Calculated properties

Q: What does HSE06 give for RbLiTlCl3 (space group P21/m, No. 11)?
A: The computed minimum direct band gap is 4.75 eV, the computed Eg^SOC is 4.57 eV and the computed lowest direct bandgap including spin-orbit interaction is 4.58 eV.

Q: What does HSE06 give for LiCoMnO4 (space group Imma, No. 74)?
A: The computed minimum direct band gap is 3.51 eV.

Task: estimate the HSE06 result for Ba2Co(PO4)2 (space group P21/c, No. 14).
Answer: computed minimum direct band gap 4.89 eV

Q: What does HSE06 give for Cs2AgIrF6 (space group Fm-3m)?
A: The computed minimum direct band gap is 3.58 eV, the computed Eg^SOC is 3.24 eV and the computed lowest direct bandgap including spin-orbit interaction is 3.24 eV.

Q: What does HSE06 give for K2SeBr2F4 (space group I4/mmm, No. 139)?
A: The computed minimum direct band gap is 2.64 eV and the computed Eg^SOC is 2.59 eV.

Q: What does HSE06 give for Li2YBiTe4 (space group P2/m, No. 10)?
A: The computed minimum direct band gap is 2.05 eV, the computed Eg^SOC is 1.23 eV and the computed lowest direct bandgap including spin-orbit interaction is 1.31 eV.

Q: What does HSE06 give for AuPuBr4 (space group C2/c)?
A: The computed minimum direct band gap is 3.12 eV.

Q: What does r2SCAN give for Ca4Ru2O9 (space group P21/c)?
A: The computed minimum direct band gap is 1.31 eV.

Experimentally, IrSb2 (P21/c) has a band gap of 0.98 eV (polycrystal, from high-temperature transport measurements).
Task: estimate the HSE06 result for IrSb2 (space group P21/c, No. 14).
Answer: computed minimum direct band gap 1.07 eV, computed Eg^SOC 0.81 eV and computed lowest direct bandgap including spin-orbit interaction 1.10 eV

In experiments on Sb2Se3 (phase not stated), the smallest direct gap is 1.17 eV (polycrystal, stoichiometric).
Task: estimate the HSE06 result for Sb2Se3 (space group P21/c).
Answer: computed minimum direct band gap 1.62 eV

Q: What does HSE06 give for Cs3As2Br6Cl3 (space group P-3m1, No. 164)?
A: The computed minimum direct band gap is 2.71 eV and the computed Eg^SOC is 2.68 eV.

Task: estimate the HSE06 result for NaLi2ScBr6 (space group C2, No. 5).
Answer: computed minimum direct band gap 4.67 eV, computed Eg^SOC 4.41 eV and computed lowest direct bandgap including spin-orbit interaction 4.55 eV

Q: What does r2SCAN give for Ca2SiO3Cl2 (space group I4/m, No. 87)?
A: The computed minimum direct band gap is 6.09 eV.

Q: What does HSE06 give for BiCdIrO6 (space group P-31c, No. 163)?
A: The computed minimum direct band gap is 0.89 eV.

Task: estimate the HSE06 result for Ba2HTeO6 (space group P1).
Answer: computed minimum direct band gap 2.51 eV and computed Eg^SOC 2.42 eV

Q: What does r2SCAN+rVV10 give for Cs3HoSc2Te6 (space group C2/m) (remark: 4f levels left out)?
A: The computed minimum direct band gap is 1.77 eV, the computed Eg^SOC is 0.92 eV and the computed lowest direct bandgap including spin-orbit interaction is 1.48 eV.

Q: What does HSE06 give for K2TiO3 (space group Cmcm, No. 63)?
A: The computed minimum direct band gap is 5.18 eV.

Task: estimate the HSE06 result for TlMgPuCl6 (space group P-31c).
Answer: computed minimum direct band gap 3.60 eV

Q: What does HSE06 give for NiTiF6 (space group R-3, No. 148)?
A: The computed minimum direct band gap is 5.06 eV.

Q: What does r2SCANh give for Zn8Ta7O24(NSO3) (space group P1)?
A: The computed minimum direct band gap is 4.65 eV, the density is 6.91 g/cm^3 and the energy relative to the most stable decomposition products is 77 meV/atom.

Q: What does r2SCAN+rVV10 give for C14H7Cl2FN2O3 (space group P-1, No. 2)?
A: The computed minimum direct band gap is 2.37 eV.

Q: What does HSE06 give for CrTiTaO6 (space group P42nm, No. 102)?
A: The computed minimum direct band gap is 3.64 eV and the computed Eg^SOC is 3.57 eV.

Q: What does HSE06 give for AgPdBr3 (space group P-1, No. 2)?
A: The computed minimum direct band gap is 2.35 eV and the computed Eg^SOC is 2.26 eV.

Task: estimate the HSE06 result for C11H13NO3S (space group P-1, No. 2).
Answer: computed minimum direct band gap 4.62 eV and computed Eg^SOC 4.59 eV

Q: What does r2SCAN give for ordered LiMg0.5Cd0.5Cl3 (space group R3, No. 146)?
A: The computed minimum direct band gap is 4.73 eV.

Q: What does HSE06 give for Li2Se (space group Pnma)?
A: The computed minimum direct band gap is 4.09 eV and the computed Eg^SOC is 4.00 eV.

Q: What does r2SCAN give for Ag2PtZrO5 (space group C2/m, No. 12)?
A: The computed minimum direct band gap is 1.32 eV.

Q: What does HSE06 give for ordered SnTe0.25Se0.75 (space group Cmc21, No. 36)?
A: The computed minimum direct band gap is 1.20 eV.

Q: What does HSE06 give for NiPO4 (space group C2)?
A: The computed minimum direct band gap is 1.51 eV.

Q: What does r2SCAN+U give for MgCo2(PO4)2F2 (space group P-1, No. 2)?
A: The computed minimum direct band gap is 1.19 eV.

Task: estimate the HSE06 result for SrPaO2N (space group I4/mcm, No. 140).
Answer: computed minimum direct band gap 3.62 eV, computed Eg^SOC 3.23 eV and computed lowest direct bandgap including spin-orbit interaction 3.31 eV

Task: estimate the r2SCAN+U result for NaSr2LaFe2Os2O12 (space group P4/mmm).
Answer: computed minimum direct band gap 0.61 eV and computed Eg^SOC 0.60 eV